DFT results

With GGA-PBEsol, we obtain for Fe2Mn (C2/m) an a-axis lattice constant of 7.717 Å, a b of 3.444 Å, a cell length c of 2.449 Å, a mass density of 8.906 g/cm^3, a mean nearest-neighbour (NN) spacing of 2.417 Å and a lattice angle β of the conventional cell of 107.3 degrees. With r2SCAN meta-GGA, we obtain for MgAu2Zn6 (C2/m) an a-axis lattice constant of 8.156 Å, a b of 4.327 Å, a cell length c of 8.367 Å, a mass density of 9.339 g/cm^3, a mean nearest-neighbour (NN) spacing of 2.625 Å and a lattice angle β of the conventional cell of 102.5 degrees. With HSE06 hybrid DFT, we obtain for substitutional Bi on the vanadium site in HfVO4 (C2/m) (1/6 substitution) an a-axis lattice constant of 12.76 Å, a b of 3.878 Å, a cell length c of 6.799 Å, a mean shortest interatomic distance from the doping site of 2.040 Å and a lattice volume change on a per-atom basis of 4.097 %. With r2SCAN meta-GGA, we obtain for substitutional Mn on the Ni site (next to 3 Cr and 9 Ni) in CrNi5 (P-62m) (1/30 substitution) an a-axis lattice constant of 4.321 Å, a cell length c of 4.082 Å, an average distance from the impurity site to the 12 nearest atoms of 2.511 Å and a lattice volume change on a per-atom basis of 0.927 %. Calculations on LaNi2P2 (I4/mmm) (biaxially strained by -1% in the (001) plane) with r2SCAN meta-GGA yield an a-axis lattice constant of 3.951 Å, a cell length c of 10.26 Å, a mass density of 6.598 g/cm^3, a mean nearest-neighbour (NN) spacing of 2.439 Å, a minimum distance from La to its nearest neighbors of 3.156 Å and a maximum first-shell La–neighbour separation r_max of 3.238 Å. Experimentally, unstrained LaNi2P2 (I4/mmm) has a = 4.007, c = 9.632 Å (diffraction). Calculations on Ag substituting for Ti in Ti3Pt (Pm-3n) (1 in 24) with r2SCAN meta-GGA yield an a-axis lattice constant of 5.024 Å, an average distance from the impurity site to the 14 nearest atoms of 2.938 Å and a lattice volume change on a per-atom basis of 0.112 %. With r2SCAN meta-GGA, we obtain for MnTi3C2As2 (P3m1) an a-axis lattice constant of 3.197 Å and a cell length c of 11.55 Å. Calculations on ZrMoTe4 (Pmmn) with r²SCAN+rVV10 yield an a-axis lattice constant of 3.713 Å, a b of 13.93 Å, a cell length c of 6.467 Å, a mass density of 6.926 g/cm^3 and a mean nearest-neighbour (NN) spacing of 2.776 Å. Calculations on WMo2CrC4 (Pmm2) (Pmm2 order with 44% unlike pairs) with r2SCAN meta-GGA yield an a-axis lattice constant of 2.881 Å, a b of 5.546 Å, a cell length c of 4.969 Å, a mass density of 9.953 g/cm^3 and a mean nearest-neighbour (NN) spacing of 2.136 Å. With GGA-PBEsol, we obtain for WV2IrO8 (Imm2) an a-axis lattice constant of 6.564 Å, a b of 6.628 Å, a cell length c of 5.675 Å, a mass density of 8.151 g/cm^3, a mean nearest-neighbour (NN) spacing of 1.915 Å and a shortest interatomic contact of 1.843 Å. Calculations on PbTi2O5 (Pmmn) (at 4.5 GPa) with r2SCAN meta-GGA yield an a-axis lattice constant of 3.859 Å, a b of 11.89 Å, a cell length c of 4.104 Å, a mass density of 6.751 g/cm^3, a mean nearest-neighbour (NN) spacing of 1.918 Å and a minimum distance from Ti to its nearest neighbors of 1.722 Å. Calculations on L12 ScPt3 (Pm-3m) with GGA-PBE yield an a-axis lattice constant of 4.006 Å. As measured, it has a = 3.958 Å (ordered Cu3Au type). Calculations on Ta8Co3NiAl12 (R-3m) (at 5 GPa) with r2SCAN meta-GGA yield an a-axis lattice constant of 10.04 Å, a cell length c of 11.69 Å, a mass density of 9.790 g/cm^3, a mean nearest-neighbour (NN) spacing of 2.567 Å, a minimum distance from Al to its nearest neighbors of 2.419 Å and a maximum first-shell Al–neighbour separation r_max of 2.900 Å. Calculations on ZrPtS4 (P2/m) (-0.5% uniaxial strain parallel to [001]) with r²SCAN+D3(BJ) yield an a-axis lattice constant of 5.786 Å, a b of 3.618 Å, a cell length c of 5.897 Å, a mass density of 5.580 g/cm^3, a mean nearest-neighbour (NN) spacing of 2.446 Å and a minimum distance from Pt to its nearest neighbors of 2.418 Å. Calculations on substitutional Bi on the Si site (next to 1 Co, 7 Sc and 1 Si) in Sc2CoSi2 (C2/m) (Bi doping level: 12.5%) with r2SCAN meta-GGA yield an a-axis lattice constant of 9.957 Å, a b of 3.978 Å, a cell length c of 9.615 Å, an average distance from the impurity site to the 9 nearest atoms of 2.882 Å and a lattice volume change on a per-atom basis of 4.106 %. With r2SCAN meta-GGA, we obtain for Ga3Al3P2As4 (Pmm2) an a-axis lattice constant of 3.962 Å, a b of 11.89 Å and a cell length c of 5.599 Å.